Calculated properties

C₇H₁₁O₁₅S₂Sc₃ (No. 2) by r2SCAN+rVV10 => volume 10.2 Å³ per atom
Nb2SiSe2 (R-3m) by rev-vdW-DF2 => volume 20.1 Å³ per atom
La₅Se₄S (No. 139) by DFT-PBEsol => volume 26.7 Å³ per atom
AlIn₃Ge₂S₂ (No. 5) by hybrid DFT (HSE06) => volume 26.3 Å³ per atom
NaAgGa2Te4 (I-4) by hybrid DFT (HSE06) => volume 32.6 Å³ per atom
SrBeF₄ (No. 14) by r2SCAN+rVV10 => volume 12.1 Å³ per atom
SnZrO₃ (No. 38) by hybrid DFT (HSE06) => volume 14.5 Å³ per atom
rocksalt-derived Mg₂NbN₃ (No. 12) by r2SCAN+D3(BJ)-ATM => volume 10.3 Å³ per atom
La₁₂Cu₅AlSi₃Se₉S₁₉ (No. 1) by rev-vdW-DF2 => volume 22.9 Å³ per atom
Ta₅Ga₂As (No. 69) by r2SCAN+rVV10 => volume 16.3 Å³ per atom
RbNaPb₂As₂ (No. 8) by hybrid DFT (HSE06) => volume 32.3 Å³ per atom
Ag5Si (Amm2) by DFT-PBEsol => volume 16.2 Å³ per atom
YBiO₄ (No. 141), (001)-plane biaxial strain: -1.6% by DFT (r2SCAN) => volume 15.3 Å³ per atom
GaPO₃Se (No. 1) by DFT (r2SCAN) => volume 17.7 Å³ per atom
LaFe₂Ge₂ (No. 139) by MACE-MPA-0 (machine-learned potential) => volume 17.7 Å³ per atom
BaY₂ZnO₅ (No. 62) by PBE+D3 => volume 13.8 Å³ per atom [experimental value: volume 13.81 Å³/atom (diffraction)]